NaMg2CoH8 in P-3m1 by HSE06 => calculated bandgap 3.03 eV
Na2Ba2(O2)3 in C2/m by HSE06 => calculated bandgap 4.02 eV
CsLiWO4 in I-4 by evGW0@PBEsol => calculated bandgap 6.95 eV
Sr2CdZrS5 in Cmc21 by HSE06 => calculated bandgap 1.96 eV
Cd2Zn3S2Te3 in R3m by HSE06 => calculated bandgap 0.98 eV
BaTiN2 in P4/nmm by optB88-vdW => calculated bandgap 0.63 eV
Cu3SbSe4 in I-42m, +1% [001] uniaxial strain by OFR2 => calculated bandgap 0.00 eV [observed: Cu3SbSe4 (I-42m): band gap = 0.29 eV (roughly, a direct gap, at room temperature, by diffuse reflectance, on a polycrystal)]
LaYPd2 in P21/m by r²SCAN => calculated bandgap 0.00 eV
Ti2SiN4 in P21/m by r²SCAN => calculated bandgap 0.63 eV
RbMnGaF6 in Pnma by HSE06 => calculated bandgap 4.69 eV
CaRuSn in P4/nmm by HSE06 => calculated bandgap 0.00 eV
Sc12Co6Rh in Im-3 by r²SCAN => calculated bandgap 0.00 eV